{"formula": "ZrNiPdAl", "sg": "P-3m1", "xc": "DFT (r2SCAN)", "interband part of Im ε(ω) at a photon energy of 3 eV": 18, "interband part of Im ε(ω) at a photon energy of 5 eV": 9.1}
{"formula": "RbHgSbSe₃(010) surface", "sg": "P2₁/c", "case": "a half layer of Hg termination above RbSe", "xc": "r2SCAN+rVV10", "average surface stress (fxx + fyy)/2 (positive in tension) [N/m]": -0.3}
{"formula": "Gd₆FeBi₂", "sg": "P6̄2m", "xc": "r2SCAN+rVV10", "mean net atomic charge of Gd from Bader analysis [e]": 0.98, "mean net atomic charge of Fe from Bader analysis [e]": -2.15, "mean net atomic charge of Bi from Bader analysis [e]": -1.87}
{"formula": "K2CoV2O7", "sg": "P-421m", "xc": "r2SCAN+U", "paramagnetic Curie–Weiss temperature [K]": 2.5}
{"formula": "ScIn₄N₅", "sg": "I4̄m2", "xc": "hybrid DFT (HSE06)", "lowest optical-branch frequency at the BZ center (negative for an imaginary mode) [1/cm]": 80.47}
{"formula": "TlCrTe₂(101̄1) surface", "sg": "P3̄m1", "case": "a half layer of Te termination above a half layer of Cr, a half layer of Te and Tl", "xc": "r2SCAN+rVV10", "μ_loc (topmost Cr atoms) [Bohr magnetons]": 3.31}
{"formula": "PtAuZn", "sg": "Amm2", "xc": "DFT (r2SCAN)", "mean imaginary part of the interband dielectric function from 800 to 2500 nm": 31}
{"formula": "Pb2Cd2HgSe5", "sg": "Cm", "xc": "DFT (PBEsol)", "effective mass of electrons [m_0]": 0.27}
{"formula": "MoMn2Ga", "sg": "Fm-3m", "case": "(110) surface, 4.1 Å film", "xc": "MACE-MPA-0 (machine-learned potential)", "E_surf [J m-2]": 1.98}
{"formula": "VAsO₄", "sg": "P2₁/c", "xc": "DFT (r2SCAN)", "elastic constant C46 [GPa]": 21.0}
{"formula": "Mn₃Si₂Se₆", "sg": "P3̄1c", "xc": "DFT (r2SCAN)", "depth of the other spin channel's band edge below the valence band maximum [eV]": 0.25, "spin splitting between the conduction band edges [eV]": 0.37}
{"formula": "NaMn₇O₁₂", "sg": "Im3̄", "xc": "hybrid DFT (HSE06)", "max abs(m) in Mn atomic spheres [Bohr magnetons]": 3.40}
{"formula": "nickel monosilicide", "sg": "Pmmn", "xc": "PET-MAD-S 1.6 (machine-learned potential)", "remark": "without LO-TO splitting", "ω_max(Γ) [1/cm]": 426, "measured": "NiSi (Pnma): highest zone-centre phonon 398 cm⁻¹ (film, Raman scattering at room temperature)"}
{"formula": "EuOs₂P₂", "sg": "I4/mmm", "xc": "DFT (r2SCAN)", "wavelength at the reflectance minimum [nm]": 610, "R_min at the reflectivity dip [%]": 38}
{"formula": "La₃MnAl₃Si₂", "sg": "P6̄2m", "xc": "DFT (r2SCAN)", "mean net atomic charge of La from Bader analysis [e]": 1.28, "mean net atomic charge of Mn from Bader analysis [e]": -0.71, "mean net atomic charge of Al from Bader analysis [e]": 0.17, "mean net atomic charge of Si from Bader analysis [e]": -1.83}
{"formula": "cassiterite (tin dioxide)", "case": "under biaxial strain of +1% in the (100) plane", "xc": "DFT (PBEsol)", "remark": "without LO-TO splitting", "ω_max(Γ) [1/cm]": 725, "measured": "unstrained SnO2 (rutile, P42/mnm): highest zone-centre phonon 776 cm⁻¹ (B2g Raman)"}